r2SCAN+rVV10 gives monoclinic Ag1 In5 S8 [No. 5] an elastic constant C11 of 61.2 GPa, an elastic constant C12 of 29.8 GPa, an elastic constant C13 of 12.9 GPa, an elastic constant C22 of 47.7 GPa, an elastic constant C23 of 29.9 GPa and an elastic constant C33 of 60.4 GPa. r2SCAN+D3(BJ) predicts that orthorhombic C1 N6 O1 [No. 62] (+1.5% biaxial strain in the (001) plane) (remark: doubtful: the pseudopotential, basis or grid may have caused an error) has an average volume per atom of 13.1 Å³ per atom. When unstrained C1 N6 O1 (Pnma) is measured, the volume is 13.58 Å³/atom (150 K, diffraction). r2SCAN+rVV10 predicts that monoclinic Cu2 Te3 Ti1 [No. 12] has a visible light transmission (VLT) at 200 nm film thickness of 0.00 %, a plasmonic quality factor −ε_1/ε_2 at 555 nm of 0.00, a reflectance at 555 nm of 41 % and a 555 nm reflectivity contrast between light polarizations of 3 points. r2SCAN predicts that tetragonal ordered BaMg₀.₅Zn₁.₅In₂ [No. 115] has a resistivity × MFP, worst axis of 19.7 ×10⁻¹⁶ Ω m². HSE06 predicts that a (100)-oriented surface of tetragonal Al3 As2 P1 [No. 119] (4.0 Å film) has a calculated band gap E_g of 2.67 eV. r2SCAN gives La8Ir4Pt [C2/m] a calculated SOC-corrected band gap of 0.00 eV. r2SCAN+U gives TaV2O6 [P1] a magnetic moment per atom of 0.00 μB per atom. HSE06 gives monoclinic ordered Mg₀.₅Zn₀.₅F₂ [No. 12] a calculated band gap E_g of 7.37 eV.